rock-salt TiC (Fm-3m) by r2SCAN (remark: without LO-TO splitting) => highest zone-center phonon frequency 510 cm-1
ordered Ga₀.₂₅Al₀.₇₅N (P-43m, #215), +2% equibiaxial strain in (001), other strain components zero by PBE (remark: without LO-TO splitting) => highest zone-center phonon frequency 663 cm-1
LiI (P6₃mc, #186) by PBEsol (remark: without LO-TO splitting) => highest zone-center phonon frequency 306 cm-1; vs experiment: LiI (Fm-3m): highest zone-centre phonon 144 cm⁻¹ (film, far-infrared transmission)
CsPbBiS₃ (P3m1, #156) by r2SCAN (remark: without LO-TO splitting) => highest zone-center phonon frequency 254 cm-1
NiRuAl₂ (P4/mmm, #123) by PBEsol (remark: without LO-TO splitting) => highest zone-center phonon frequency 386 cm-1
BiSbTeSe₂ (R3m, #160) by r2SCAN+rVV10 (remark: without LO-TO splitting) => highest zone-center phonon frequency 185 cm-1; vs experiment: highest zone-centre phonon 186.6 cm⁻¹ (5 K, polarised Raman scattering)
Tl₂Ag₂ThTe₄ (C2/m, #12) by r2SCAN+rVV10 (remark: without LO-TO splitting) => highest zone-center phonon frequency 139 cm-1
Lu (P6₃/mmc, #194), -1% uniaxial strain parallel to [0001] by PBEsol (remark: without LO-TO splitting) => highest zone-center phonon frequency 132 cm-1
NbHfCN (P4/mmm) by PET-OMat-S (machine-learned potential) (remark: without LO-TO splitting) => highest zone-center phonon frequency 527 cm-1
In2PSb (P-4m2) by LDA (remark: without LO-TO splitting) => highest zone-center phonon frequency 286 cm-1
Ba₂N (R-3m, #166), under biaxial strain of +3% in the (0001) plane by PBEsol (remark: without LO-TO splitting) => highest zone-center phonon frequency 302 cm-1
B2 CoAl (Pm-3m) by PBEsol (remark: without LO-TO splitting) => highest zone-center phonon frequency 343 cm-1
AlB2-type NbB₂ (P6/mmm, #191), -1% uniaxial strain parallel to [11-20] by r2SCAN (remark: without LO-TO splitting) => highest zone-center phonon frequency 823 cm-1
O3-NaScO₂ (R-3m, #166), under 8 GPa pressure by PBEsol (remark: doubtful; without LO-TO splitting) => highest zone-center phonon frequency 559 cm-1
Li₂ZrTeO₆ (R3, #146) by HSE06 (remark: without LO-TO splitting) => highest zone-center phonon frequency 833 cm-1
hcp Mg by PET-OMAD-S (machine-learned potential) (remark: without LO-TO splitting) => highest zone-center phonon frequency 251 cm-1; vs experiment: highest zone-centre phonon 7.23 THz (hcp, 290 K, Γ3+ mode, from force-constant fit to measured phonon data)